| Formula | Space group | System | Functional | Remark | Mean atomic volume [Å^3/atom] | observed |
|---|---|---|---|---|---|---|
| epsilon-iron monosilicide | P2₁3 | - | PET-MAD-S 1.6 (machine-learned potential) | - | 10.7 | - |
| orthorhombic Ca₄BiAsN | Cmcm | - | r²SCAN+rVV10 | - | 24.9 | - |
| tetragonal WCoPt₂ | I4/mmm | - | r2SCAN meta-GGA | - | 14.2 | - |
| LuPd3 | Pm-3m | - | DFT-LDA | - | 15.7 | volume 16.43 Å³/atom (diffraction) |
| orthorhombic NaCuF₃ (sodium trifluorocuprate) | Pnma | - | SevenNet-0+D3(BJ) (machine-learned potential) | doubtful: it relaxed to a cell whose proportions differ from the given one's by over 8% | 11.6 | - |
| orthorhombic Sr₃PbO₄ | Amm2 | +3% biaxial strain parallel to (100) | r2SCAN meta-GGA | - | 18.2 | - |
| tetragonal YCu₂Sc₂Te₂O₄ | I4/mmm | - | r²SCAN+D3(BJ) | - | 16.2 | - |
| orthorhombic HfTi₂C | Cmmm | - | r2SCAN meta-GGA | - | 15.6 | - |
| CuInAu2Sn2 | R3m | - | MACE-MPA-0 (machine-learned potential) | - | 23.2 | - |
| MoOs3 | Pmmn | - | HSE06 hybrid DFT | - | 14.2 | - |
| tetragonal KMg₄SbBi₂ | P4/mmm | uniaxial [001] strain of +0.8% | DFT (PBEsol) | - | 30.9 | - |
| MgS | P4/nmm | - | HSE06+D3 | - | 20.4 | MgS (Fm-3m): volume 17.61 Å³/atom (diffraction) |
| cubic ordered Mg₀.₂₅Cd₀.₇₅Te | P4̄3m | - | r²SCAN+rVV10 | - | 34.3 | - |
| monoclinic ordered Ba₀.₂Sr₀.₈O | C2/m | - | r2SCAN meta-GGA | - | 18.0 | - |
| monoclinic K₄CrO₄(NO₃)₂ | P2₁/c | - | r2SCAN meta-GGA | - | 15.4 | volume 15.70 Å³/atom (293 K, diffraction) |
| hexagonal NbCo₃ | P6₃mc | - | BEEF-vdW | - | 12.6 | - |
| zinc-blende ZnS | F4̄3m | - | r2SCAN meta-GGA | - | 19.6 | volume 19.78 Å³/atom (diffraction) |
| orthorhombic Fe₃Pt₃Cu₂ | Immm | - | r2SCAN meta-GGA | - | 13.3 | - |
| monoclinic ThSnTe₃ | P2₁/m | - | MACE-MPA-0 (machine-learned potential) | - | 34.5 | - |
| rhombohedral La₂GaFeO₆ | R3̄ | - | r2SCAN meta-GGA | not the ground state | 12.0 | - |
| orthorhombic Zn₂Cd₂SSeTe₂ | Amm2 | - | Stillinger-Weber (force field) | - | 27.2 | - |
| Sr2Ag3AuIn4 | P-4m2 | - | r2SCAN meta-GGA | - | 25.4 | - |
| rhombohedral Dy₂Cu₁₂Ga₅ | R3̄m | - | r2SCAN meta-GGA | - | 14.2 | - |
| monoclinic BiSbTe₅ | Cm | uniaxial [010] strain of -3% | rVV10 | - | 37.0 | - |
| tetragonal Ca₂Au₄Ga₃Bi | P4̄m2 | - | r2SCAN meta-GGA | - | 22.1 | - |
| tetragonal CrNiPdPt | I4̄m2 | - | r2SCAN meta-GGA | - | 13.7 | - |
| rhombohedral Pd₃Si₂S₆ | R3̄m | - | rev-vdW-DF2 | - | 26.9 | - |
| tetragonal ordered PdHg₀.₇₅Cd₀.₂₅ | I4/mmm | - | r2SCAN meta-GGA | - | 17.3 | - |
| Rb2HgHfI6 | R-3 | - | r²SCAN+rVV10 | - | 43.1 | - |
| GaAl2PSb2 | Imm2 | - | r²SCAN+SOC | - | 26.0 | - |
| orthorhombic Ta₃W₂Mo₃ | Immm | - | PET-OMat-S (machine-learned potential) | - | 16.7 | - |
| monoclinic Sr₃CuMoO₆ | C2/c | - | PET-OMat-S (machine-learned potential) | - | 15.0 | - |